| Crystal | Space group | System | Functional | Remark | Result | measured |
|---|---|---|---|---|---|---|
| Ba₂MnCl₆ | P2₁/c | - | r2SCAN+U+rVV10 | - | electron effective mass along the b axis 1.6 m_0; effective electron mass at 5° to the a direction 3.0 m_0; m_e* at 5° from the ab-plane normal 5.9 m_0 | - |
| ordered SrSe₀.₂₅S₀.₇₅ | P4/mmm | - | r2SCAN+rVV10 | without LO-TO splitting | highest-frequency Γ mode without LO–TO splitting 247 cm^-1 | - |
| YRh₂Al | Fm3̄m | - | DFT-r2SCAN | - | shear modulus 56.1 GPa; Young's modulus 150 GPa; Poisson's ratio 0.34; density ρ 8.08 g/cm³; modulus of hydrostatic compression 152 GPa; A_U 0.32 | - |
| Y₂NpO₆ | Immm | - | DFT-HSE06 | - | calculated band gap 2.30 eV | - |
| Li₅NBr₂ | Immm | at 8 GPa | HISS | - | calculated band gap 3.97 eV | - |
| Rb₃Re₂NCl₁₀ | I4/mmm | - | r2SCAN+rVV10 | - | hole effective mass in the ab plane 13 m_0; effective hole mass along the crystallographic c axis 14 m_0 | - |
| Ti₂Si₂O₇ | P2₁/c | - | r2SCAN+DMFT at 600 K, paramagnetic | - | largest instantaneous local magnetic moment along one axis from DMFT 1.28 μB; largest persistent on-site moment along one axis in the paramagnetic DMFT solution 0.99 μB; DMFT band gap in the paramagnetic phase 2.5 eV | - |
| YAgSn2S4 | P2/m | - | DFT-HSE06 | - | calculated minimum direct energy gap 1.341 eV | - |
| Ag₂AuAl | I4/mmm | - | DFT-r2SCAN | - | volume-normalized absorption cross section of a small nanosphere in water (400–700 nm) 17 μm²/μm³; volume-normalized absorption cross section of a small nanosphere in water (700–1350 nm) 2.4 μm²/μm³ | - |
| orthorhombic caesium lead bromide | - | - | r2SCAN+rVV10 | - | electron DOS effective mass 1.9 m_0; conduction band effective density of states N_c at 300 K 6.7e+19 cm⁻³; energy separation to the next conduction band 0.00 eV; effective hole mass 2.1 m_0; density of states effective mass of holes 3.3 m_0; effective density of states in the valence band at 300 K 1.5e+20 cm⁻³ | hole mass 0.24 m_e (single crystal, angle-resolved photoelectron spectroscopy) |
| dicalcium ferrite | Pnma | - | vdW-DF-cx | - | lattice parameter a 5.399 Å; unit-cell edge length b 14.656 Å; c-axis lattice parameter 5.530 Å | a = 5.425, b = 14.784, c = 5.593 Å (300 K, diffraction, on the paper's own axes) |
| Nb₄VSi₃ | I4/mcm | (101) face, Nb-terminated, with Si beneath | DFT-r2SCAN | - | magnetization integrated within the sphere around each topmost V atom 1.55 μB | - |
| bcc Nb (110) on an α-BiTaO₄ (010) substrate | - | - | r2SCAN+rVV10 | this method failed a lab check: work of separation | work of interfacial separation 1.66 J/m² | - |
| tantalum digermanide | P4/nmm | - | DFT-r2SCAN | - | mean Bader atomic volume of tantalum 15.1 Å³; mean Bader atomic volume of germanium 17.8 Å³ | - |
| Ga4TeS3 | C2/m | P1 order with 50% unlike pairs | rev-vdW-DF2 | - | density ρ 4.293 g/cm³; avg. NN distance r_NN 2.400 Å; lattice parameter a 12.92 Å; unit-cell edge length b 7.459 Å; c-axis lattice parameter 8.350 Å; angle β between the conventional lattice vectors a and c 104.9 ° | - |
| Bi₈SiF₆ | C2/c | (112̄) face | DFT-r2SCAN | - | γ_surf 0.13 J/m² | - |